With r²SCAN+SOC, we obtain for a scandium substitutional on titanium in TiV5W2 (No. 139) (1 in 4) a substitutional energy of 1.13 eV.
Calculations on Gd6MoO12 (No. 148) with r2SCAN yield a Gd 5d orbital occupancy per atom of 1.2, a mean energy of the filled gadolinium 5d states measured from the valence band edge of -2.37 eV, a Gd 4f orbital occupancy per atom of 7.1, a mean energy of the filled gadolinium 4f states measured from the valence band edge of -2.07 eV, a Mo 4d orbital occupancy per atom of 3.3 and a mean energy of the filled molybdenum 4d states measured from the valence band edge of -4.47 eV.
With r2SCAN, we obtain for InTa(PO4)2(SO4) (No. 9) an average electron effective mass of 4.20 m0.
Calculations on a neutral tellurium vacancy (5-fold site) in Pd2SnTe3Se3 (No. 8) (27-atom cell, from the pure elements) with MS-B86bl (remark: doubtful: it includes the strain energy of another functional's geometry) yield a formation energy of 0.32 eV.
With r2SCAN, we obtain for ZrPd5Pt6 (No. 71) a ρλ product along the least favorable axis of 12.4 ×10⁻¹⁶ Ω m².
With HSE06, we obtain for NaLiSe (No. 216) a theoretical Eg (direct) of 3.522 eV and a hole conductivity effective mass (directional harmonic mean) of 0.721 m0.
Calculations on SrAgIn (Imm2) with HSE06 (remark: without LO-TO splitting) yield a highest optical phonon frequency at Γ of 132 cm⁻¹.
With r2SCAN, we obtain for Bi7Ta3O18 (No. 1) a volume per atom of 14.7 Å³/atom. Experiment gives it a volume of 14.47 Å³/atom (293 K, diffraction).
With r2SCAN, we obtain for CuAu2Al2 (No. 59) a wavelength at the reflectance minimum of 440 nm and a dip reflectance of 42 %.
Calculations on a carbon substitutional on oxygen in SrSiO3 (No. 2) (site 2i at 0.44 0.69 0.86) with r²SCAN with HSE06 band edges yield a (+4/+3) thermodynamic transition level below the conduction band edge of 5.78 eV, a (+3/+2) thermodynamic transition level above the valence band edge of 0.74 eV, a (+3/+2) thermodynamic transition level below the conduction band edge of 5.45 eV, a (+2/+1) thermodynamic transition level above the valence band edge of 1.24 eV and a (+2/+1) thermodynamic transition level below the conduction band edge of 4.95 eV.
With r2SCAN, we obtain for the (110) Sb2O5 surface (No. 15) (O termination above SbO) a surface energy σ of 1.11 J/m².
With HSE06 + spin-orbit coupling, we obtain for conduction electrons in IrAsP (No. 14) a maximum power factor per unit relaxation time (PF/τ) for Seebeck magnitudes ≥ 100 μV/K at 300 K of 4.5 ×10¹⁰ W/(m K² s).
With r2SCAN, we obtain for BaSrTa2O7 (No. 71) (at 300 K) an intragrain lattice thermal conductivity along a for a grain size of 100 nm of 5.1 W m⁻¹ K⁻¹, an intragrain lattice thermal conductivity along b for a grain size of 100 nm of 3.9 W m⁻¹ K⁻¹ and a lattice contribution to the thermal conductivity along c within one grain of size 100 nm of 1.3 W m⁻¹ K⁻¹.
Calculations on the (100) surface of TaMoN (P4/nmm) (ending in TaMoN over TaMoN) with r2SCAN yield an outward displacement of the outermost Ta atoms relative to the slab centre of -0.19 Å, an outward displacement of the outermost Mo atoms relative to the slab centre of -0.05 Å and an outward displacement of the outermost N atoms relative to the slab centre of -0.03 Å.
With r2SCAN, we obtain for Ca2Ir2ZnGa3 (No. 8) a ρλ product along the least favorable axis of 57.7 ×10⁻¹⁶ Ω m².
Calculations on Sn4SF6 (No. 36) with r²SCAN+rVV10 shifted to the HSE06 gap yield a refractive index along the a axis at 589 nm of 2.13, a real part of the refractive index for E ∥ b at 589 nm of 2.21 and a refractive index along the c axis at 589 nm of 2.23.
Calculations on a film of hexagonal C(0001) on tetragonal CsN3(100) with r²SCAN+rVV10 (remark: this method failed a lab check: work of separation) yield a work of separation of 0.250 J/m².
Calculations on SrGa2Si2 (No. 139) with r2SCAN yield a 450 nm reflectance of 57 %, a 550 nm reflectance of 55 %, a 633 nm reflectance of 57 % and a 650 nm reflectance of 58 %.
With rVV10, we obtain for SrPb3O4 (I4mm) a hole conductivity effective mass (directional harmonic mean) of 1.594 m0 and a maximum phonon frequency at Γ (simulation cell) of 435.5 cm⁻¹.
Calculations on CaPtAl2 (No. 63) with r2SCAN yield a density of electronic states at εF of 0.38 per eV per atom.
With r²SCAN+rVV10, we obtain for Ta5Ge3B (No. 193) a crystal density of 13.92 g/cc, an energy relative to competing phases of 9 meV/atom, an atomization energy per atom of 7.21 eV atom⁻¹ and a N(EF) of 0.42 per eV per atom.
With PBEsol, we obtain for MgAu5 (P-62m) a softest optical mode frequency at q = 0 (negative if unstable) of 54.87 cm⁻¹.
With r2SCAN, we obtain for Ra2MgRuO6 (No. 225) a largest local spin moment inside an integration sphere of 1.03 μ_B.
With r²SCAN+rVV10 with HSE06 band edges, we obtain for orthorhombic LaInO3(110) on rhombohedral GeSb2Te4(0001) a band offset VBM(LaInO3) − VBM(GeSb2Te4) of -1.55 eV.
Calculations on PtGa (No. 194) (on the lattice of PtSn) with PBEsol yield a ρλ perpendicular to the c-axis of 11.24 10⁻¹⁶ Ω m² and an out-of-plane (c-axis) ρλ product of 19.82 10⁻¹⁶ Ω m².
Calculations on TiCuB (P-3m1) (+3% biaxial strain in the (0001) plane) with PBEsol yield an energy relative to the unstrained structure of 18.84 meV/atom and a direction-averaged in-plane stress σip (positive for tension) of 8.581 GPa.
With HSE06, we obtain for the (001) Cd5TeS4 surface (No. 119) (a half layer of Cd termination above S, Cd, S, Cd, S, Cd and S, from the bulk band edges) a valence band maximum below the vacuum level of 5.57 eV.
With r2SCAN, we obtain for Ca2Mn2O2SeS (No. 8) a largest local spin moment inside an integration sphere of 3.75 μ_B.
With r²SCAN+rVV10, we obtain for CsTe4 (Pbcm) a compression modulus of 14 GPa.
Calculations on Y2ScHfN4 (No. 10) with r2SCAN yield an ε′(633 nm) of 1.1 and an imaginary part of the dielectric constant at a wavelength of 633 nm of 0.43.
With r2SCAN, we obtain for Ti2Cr (No. 139) an Im ε_inter at ħω = 3 eV of 17 and an Im ε_inter at ħω = 5 eV of 7.5.
Calculations on RbCsO (No. 216) with LAK yield a photon energy at which the absorption coefficient reaches 10 μm⁻¹ of 2.666 eV, a reflectivity R(λ = 589 nm) of 15.43 %, an index of refraction n for 589 nm light of 2.294, an imaginary part of the refractive index at 589 nm of 0.003, an index of refraction n for 193 nm light of 1.655 and an imaginary part of the refractive index at 193 nm of 0.988.